First-principles data

Crystal, Symmetry, Case, Method, Average volume per atom [Å^3/atom], experiment
LaY2ScO6 (lanthanum yttrium scandium oxide), "R3, no. 146", -, LDA, 13.5, -
ordered Sc0.25Ga0.25Al0.5N, "P-42m, no. 111", +3.6% equibiaxial strain in (001), PBEsol, 11.8, -
RbO3I, R3m, -, SevenNet-l3i5+D3(BJ) (machine-learned potential), 18.8, RbO3I (Pm-3m): volume 18.47 Å³/atom (diffraction)
Li4MgSn2S7 (lithium magnesium tin sulfide), "Cc, no. 9", -, r2SCAN, 22.3, -